* Y2MnF8 (C2/m), temperature: 300 K: r2SCAN+U cubic-to-harmonic force ratio in percent at classical thermal displacements 16, percentage of the inverse lifetime of heat-carrying phonons due to four-phonon collisions 12, percentage of lattice thermal conductivity from wave-like tunnelling 23
* Li2SrBr4 (C2/m): r2SCAN+rVV10 shifted to the HSE06 gap photon energy hν at the 1 per micron onset of direct absorption 5.89 eV, computed absorption onset relative to the band gap 0.09 eV, photon energy hν at the 10 per micron onset of direct absorption 6.64 eV, α_direct at λ = 589 nm 0.00 per μm, photovoltaic efficiency limit of a 0.5 μm film from direct optical transitions 0.0 %
* P2S7 (P-1): r2SCAN+rVV10 second-order elastic constant C45 0.5 GPa, second-order elastic constant C46 -1.0 GPa, second-order elastic constant C56 -1.6 GPa
* BaMn2Sn2 (I4/mmm): r²SCAN resistivity–mean free path product along the worst axis 262 ×10⁻¹⁶ Ω m²
* Sr6AlMo3O14 (C2): r2SCAN+U second-order elastic constant C44 66.2 GPa, second-order elastic constant C55 101 GPa, second-order elastic constant C66 68.3 GPa, second-order elastic constant C15 3.3 GPa, second-order elastic constant C25 -2.7 GPa, second-order elastic constant C35 10.6 GPa
* ordered Si0.5Ge0.5 (Pnnm): r²SCAN (remark: without LO-TO splitting) highest optical phonon frequency at Γ 481 cm^-1; vs expt.: Si0.5Ge0.5 (diamond-type random alloy, Fd-3m): highest zone-centre phonon 490 cm⁻¹ (film, 300 K, Raman scattering)
* Zr2Pd2Au (Cmcm), (110) slab, top layer Pd, then Zr: r²SCAN E_vac − EF 3.59 eV
* Tl2PbPuCl8 (P2/m): HSE06 computed lowest direct bandgap 1.53 eV
* HfTi2VO8, (001)-oriented film, about 10 Å thick, orientation given in the ordered crystal's axes, with sulfur in place of the outermost oxygen: PBEsol average nearest-neighbor distance 1.957 Å, vertical height h between the lowest and highest atoms 10.37 Å, separation between a replacement atom and the closest atom in the rest of the thin film 2.369 Å
* Sc4HfN4 (R-3m): r²SCAN superconducting Tc for a Coulomb pseudopotential of 0.10 1.1 K, superconducting Tc for a Coulomb pseudopotential of 0.16 0.10 K
* Fe3Ni (P6_3/mmc), P = 8 GPa: PBEsol+DMFT long-time d-shell moment in the paramagnet (maximum over sites) 0.881 μ_B, largest instantaneous d-shell moment m_inst 1.975 μ_B, ratio of the quasiparticle effective mass to the band mass 2.163
* Y4Ru3Pt (P4/mmm): r²SCAN wavelength at the reflectance minimum 400 nm, reflectivity at the dip wavelength 37 %
* CrZrTaO6 (P4_2nm): HSE06 computed bandgap 4.04 eV
* SrSiN2 (P2_1/c), point defect S_N, reduced coordinates (0.29, 0.09, 0.92), position 4e: r2SCAN with HSE06 band edges (remark: further charges may be stable) unpaired electron count at charge +1 0.00, unpaired electron count at charge 0 1, unpaired electron count at charge -3 0.00
* indium antimony telluride (Immm): PBEsol+SOC a-axis plasma energy 5.8 eV, plasma frequency along the b axis 6.2 eV, plasma energy along the c axis 5.5 eV
* LuCoSi (P4/nmm), (001) slab: RPBE DFT (RPBE) adsorption energy for N* -0.94 eV
* Nd3ReO7 (Cmcm): r2SCAN shifted to the HSE06 gap (remark: 4f levels left out) computed absorption onset relative to the band gap 0.13 eV, photon energy hν at the 10 per micron onset of direct absorption 2.82 eV, α_direct at λ = 589 nm 0.63 per μm, photovoltaic efficiency limit of a 0.5 μm film from direct optical transitions 18.2 %
* RhCuSb6 (C2/m): r2SCAN+rVV10 average volume of rhodium atoms by Bader partitioning 19.9 Å^3, average volume of copper atoms by Bader partitioning 14.8 Å^3, average volume of antimony atoms by Bader partitioning 27.8 Å^3
* SrPbSe2 (R-3m), neutral O interstitial, 28-atom cell, from the pure elements: AM05 (remark: doubtful: it includes the strain energy of another functional's geometry) formation energy -0.89 eV
* Ta3WTi2C6 (P-1), neutral point defect v_Ti, periodic cell with 24 atoms: r²SCAN DOS near EF (about ±0.4 eV) 0.266 states/eV per atom
* MgZn2S3 (P3m1): r²SCAN lowest optical-branch frequency at the BZ center (negative for an imaginary mode) 40.23 cm^-1
* film of TaY on Al2O3: r2SCAN with HSE06 band edges (remark: a learned potential made the glass; doubtful) ΦBp 4.921 eV
* HgCd2SeS2 (Cmc2_1): r2SCAN+rVV10 effective mass of electrons 0.10 mₑ
* Ga2InNSb2 (Imm2): LDA cell volume per atom 22.7 Å³/atom